Computed values

r2SCAN gives Ba2NiO4 (I4/mmm) (remark: the magnetic order is undecided) a largest atomic moment of 0.70 μB, a magnetisation of 0.09 T, a size of the spin polarisation at Fermi level of 65 % and a lead of parallel spins over the best other order of 0.0 meV per magnetic atom. r2SCAN predicts that Cu3SrO4 (Cmmm, No. 65) has a rms displacement at 298 K (O, a) of 0.074 Å, a rms displacement at 298 K (O, b) of 0.073 Å and a rms displacement at 298 K (O, c) of 0.139 Å. r2SCAN+U predicts that Ni3O4 (C2/m, No. 12) has a log moment slope with log volume of 0.33 and a hydrostatic bulk modulus of 162 GPa. Measurements on unstrained In2O3 (Ia-3) find an electronic permittivity of 3.95 and a refractive index of 2.093 (at 589.3 nm, minimum-deviation prism). r2SCAN predicts that In2O3 (Pbcn) (+1.5% biaxial strain in the (001) plane) has a lowest optical phonon at the zone centre (negative if imaginary) of 97.62 cm⁻¹, a mean electronic relative permittivity of 4.772 and a long-wavelength refractive index (mean over directions) of 2.184. r2SCAN+rVV10 shifted to the HSE06 gap predicts that C32H32N2O4Zn (C2, No. 5) has a refractive index at 589 nm (nearly perpendicular to the bc plane) of 1.77, a refractive index at 589 nm (along b) of 1.81 and a refractive index at 589 nm (at 7° from c) of 2.09. BEEF-vdW gives SnPt4S3Se7 (P3m1) (remark: doubtful: it relaxed to a cell whose proportions differ from the given one's by over 8%) a theoretical widest gap near the Fermi level of 0.497 eV and a theoretical gap between filled and empty levels of 0.497 eV. r2SCAN gives Mg4Zn7 (C2/m) an absorption of a small sphere in water (400 to 700 nm) of 6.3 μm²/μm³ and an absorption of a small sphere in water (700 to 1350 nm) of 2.0 μm²/μm³. r2SCAN gives Bi2NdO4Cl (P4/mmm, No. 123) a shear modulus of 34.7 GPa, a Young's modulus of 89.9 GPa, a Poisson ratio of 0.29, a density of 7.85 g/cm³, a hydrostatic bulk modulus of 66.2 GPa and a universal anisotropy index of 2.6. HSE06 predicts that NiSbBO5 (C2/c, No. 15) has an electronic permittivity of 3.75, a refractive index of 1.94, a birefringence of 0.110, a reflectance below the gap of 0.102 and an electronic polarisability of 9.11 Å³ per formula unit. r2SCAN gives Sn3Ir9Y3Si2 (P-62m, No. 189) a theoretical band gap of 0.00 eV. r2SCAN+rVV10 with HSE06 band edges gives an erbium-on-tin substitution in 2H-tin disulfide (P-3m1, No. 164) (remark: 4f levels left out) a transition level above valence band (+1/0) of 0.03 eV, a transition level below conduction band (+1/0) of 2.29 eV, a transition level above valence band (0/-1) of 0.55 eV and a transition level below conduction band (0/-1) of 1.77 eV. r2SCAN+rVV10 gives C20H18N4NiO6 (P-1) an effective density of valence states at 300 K of 4.8e+20 per cm³, a distance to the next valence band of its spin of 0.14 eV and a distance to the valence top of the other spin of 0.04 eV. r2SCAN predicts that HfTi3Al2 (P-3m1) has a states at the Fermi level of 0.95 per eV per atom. r2SCAN+rVV10 predicts that the 189Os Mössbauer resonance in RhOsTh4Te2 (P2/m, No. 10) has an isomer shift against a source of ¹⁸⁹Ir (Os) of -3.41 mm/s. PBEsol gives Au2Ti3Zr3 (Pmm2, No. 25) a density of states within about 0.4 eV of the Fermi level of 1.073 states/eV per atom. PBEsol+D3(BJ) predicts that InCd2LiTe4 (I-42m, No. 121) has a mean electron effective mass of 0.12 electron masses.